Task: give the experimental result for Ni23B6 (Fm-3m, 116 atoms per cell, diffraction).
Answer: unit cell volume 1246 Å³, or 10.74 Å³ per atom

Task: give the experimental result for Li2Fe2Mo3O12 (Pbcn, Z = 4, diffraction).
Answer: unit cell volume 1145 Å³, or 15.06 Å³ per atom

Task: give the experimental result for Ti3AlC (Pm-3m, Z = 1, powder).
Answer: unit cell volume 71.78 Å³, or 14.36 Å³ per atom

Task: give the experimental result for FeHf2 (Ti2Ni type, Fd-3m, 96 atoms per cell, 298 K).
Answer: unit cell volume 1745 Å³, or 18.18 Å³ per atom

Task: give the experimental result for Zn2SiO4 (willemite, R-3, hexagonal axes, 126 atoms per cell).
Answer: unit cell volume 1569 Å³, or 12.46 Å³ per atom

Q: What unit cell volume has been measured for UB4 (tetragonal, P4/mbm, Z = 4, X-ray diffraction)?
A: 198.2 Å³, or 9.91 Å³ per atom.

Task: give the experimental result for C8H16HgMnN12S8 (I-4, Z = 2, 293 K, diffraction).
Answer: unit cell volume 1268 Å³, or 13.79 Å³ per atom

Q: What unit cell volume has been measured for NaAuS4O14 (P21/c, 40 atoms per cell, 153 K, diffraction)?
A: 571.3 Å³, or 14.28 Å³ per atom.

Task: give the experimental result for C7H6O4S2 (P-1, Z = 2, 100 K, diffraction).
Answer: unit cell volume 434.5 Å³, or 11.43 Å³ per atom

Q: What unit cell volume has been measured for CsV2S2O (P4/mmm, 6 atoms per cell, X-ray diffraction)?
A: 116.4 Å³, or 19.40 Å³ per atom.

Task: give the experimental result for Co (β, fcc, Fm-3m, 4 atoms per cell).
Answer: unit cell volume 44.74 Å³, or 11.18 Å³ per atom

Task: give the experimental result for Pb (fcc, Fm-3m, 4 atoms per cell, 298 K).
Answer: unit cell volume 121.4 Å³, or 30.34 Å³ per atom